First-principles data

r2SCAN run on Ca3CuGa2 in Pnma finished: formation enthalpy = -0.37 eV atom⁻¹
r2SCAN+U+rVV10 run on Tl6Mn3Br14 in P1 finished: formation enthalpy = -0.96 eV atom⁻¹
r2SCAN+rVV10 run on Sr12As5N2 in C2/m finished: formation enthalpy = -1.07 eV atom⁻¹
RPA@r2SCAN run on PtCu3 intermetallic in Pm-3m finished: formation enthalpy = -0.17 eV atom⁻¹ [experiment: formation enthalpy -43.2 kJ/mol]